Task: estimate the r²SCAN+rVV10 result for Pt2Se (space group Cmcm).
Answer: volume 18.8 Å³ per atom

As measured, V2C (Pbcn) has a volume of 10.99 Å³/atom (diffraction).
Q: What does optB86b-vdW give for orthorhombic V2C (space group Pbcn)?
A: The volume is 10.8 Å³ per atom.

Q: What does r²SCAN+rVV10 give for triclinic C17H14FeO3 (space group P-1)?
A: The volume is 9.5 Å³ per atom.

Q: What does MS-PBEl give for ZrAsSe (space group Immm)?
A: The volume is 20.6 Å³ per atom.

Task: estimate the PET-OMat-S (machine-learned potential) result for tetragonal Y2Mg (space group I4/mmm) (biaxial ε_∥ = +1.5%, (100) plane).
Answer: volume 29.5 Å³ per atom

Task: estimate the r²SCAN+rVV10 result for triclinic In2FeTe3Se (space group P1).
Answer: volume 31.8 Å³ per atom

Q: What does r²SCAN+rVV10 give for cubic ZrCa6O8 (space group Fm-3m)?
A: The volume is 14.3 Å³ per atom.

Q: What does PBEsol give for Nb4Co3Ni3Cu2 (space group Pm) (-1.6% biaxial strain in the (001) plane)?
A: The volume is 12.3 Å³ per atom.